Formula  Space group  System  experimental value  Functional  Result
SrAg2SnS4  I222  -2.4% strain applied along the [010] axis  -  N12-SX  computed smallest valence-to-conduction band gap at the same k-point 1.870 eV
LaCrS3  R-3  -  -  hybrid DFT (HSE06)  computed smallest valence-to-conduction band gap at the same k-point 1.442 eV; max. atomic spin moment m_s 3.002 μ_B
GaInPSb  I212121  -  -  hybrid DFT (HSE06)  computed smallest valence-to-conduction band gap at the same k-point 0.559 eV
CsSrAlI6  P312  -  -  DFT (r2SCAN)  computed smallest valence-to-conduction band gap at the same k-point 2.947 eV
Ca3InN3  P63/m  (0001) surface, 12.5 Å film  -  hybrid DFT (HSE06)  computed smallest valence-to-conduction band gap at the same k-point 1.801 eV
K2Na2SeTe  P4mm  -  -  MS-PBEl  computed smallest valence-to-conduction band gap at the same k-point 2.535 eV
C22H19NOSe  P1  -  -  HLE17  computed smallest valence-to-conduction band gap at the same k-point 2.254 eV
Be3Zn3Se5Te  P3m1  -  -  r²SCAN-L  computed smallest valence-to-conduction band gap at the same k-point 1.301 eV
Mg3ZnO4  Cmmm  +2% isotropic strain within the (001) plane  -  GW (G0W0@HSE06)  computed smallest valence-to-conduction band gap at the same k-point 6.232 eV
Ga3AlN4  P3m1  +1.6% uniaxial strain along [0001]  Ga3AlN4 (alloy, P63mc): band gap 3.95 eV (film, 106 nm, 300 K, spectroscopic ellipsometry)  HSE06@PBE  computed smallest valence-to-conduction band gap at the same k-point 3.420 eV
KLiS  -  thin film exposing the (100) face, ~13 Å thick, outermost K replaced by Na  -  DFT (r2SCAN)  computed smallest valence-to-conduction band gap at the same k-point 3.308 eV
Y2ZnSnN4  Pm  -  -  HSE12s  computed smallest valence-to-conduction band gap at the same k-point 1.301 eV; harmonic mean of the directional hole effective masses 1.301 m_e